Formula	Space group	System	Theory	Remark	Result	observed
FeSi-type RuSi	P213	Cu substituting for Si, 1 in 16	hybrid DFT (HSE06)	-	calculated max. energy gap near EF 0.355 eV; calculated gap between the highest occupied and lowest unoccupied levels 0.000 eV	undoped RuSi (P213): band gap = 0.26 eV (electrical transport)
TlCeC2O6	C2/c	-	r2SCAN+U	-	Ce local moment 0.95 μB	-
InAcIO6	P312	-	DFT (r2SCAN)	-	density of states at the Fermi level 0.074 per eV per atom	-
GaCr6Si	Pm-3	-	DFT (r2SCAN)	-	average Bader volume of Cr 11.5 Å^3; average Bader volume of Ga 14.7 Å^3; average Bader volume of Si 15.7 Å^3	-
NiCdC2O6	R-3	-	DFT-PBEsol	-	min. optical phonon freq. at Γ (imag. as negative) 138.6 cm-1	-
SnY2Te4	C2/m	(001) facet, 20.3 Å thick film	rev-vdW-DF2	doubtful: it includes the strain energy of another functional's geometry	surface energy 0.97 J m⁻²	-
PtTiHfS6	Cm	-	r2SCAN+rVV10	-	E_f -1.28 eV atom⁻¹	-
GaTeCl	Pnnm	Cr-for-Ga substitution, Δμ at the growth limit of lowest defect ΔHf	r2SCAN+rVV10 with HSE06 band edges	-	formation energy in the +1 charge state with the Fermi level at the valence band maximum 1.37 eV; formation energy in the 0 charge state with the Fermi level at the valence band maximum 1.61 eV; formation energy in the -1 charge state with the Fermi level at the valence band maximum 3.21 eV; formation energy in the -2 charge state with the Fermi level at the valence band maximum 5.99 eV; formation energy in the -3 charge state with the Fermi level at the valence band maximum 8.46 eV	-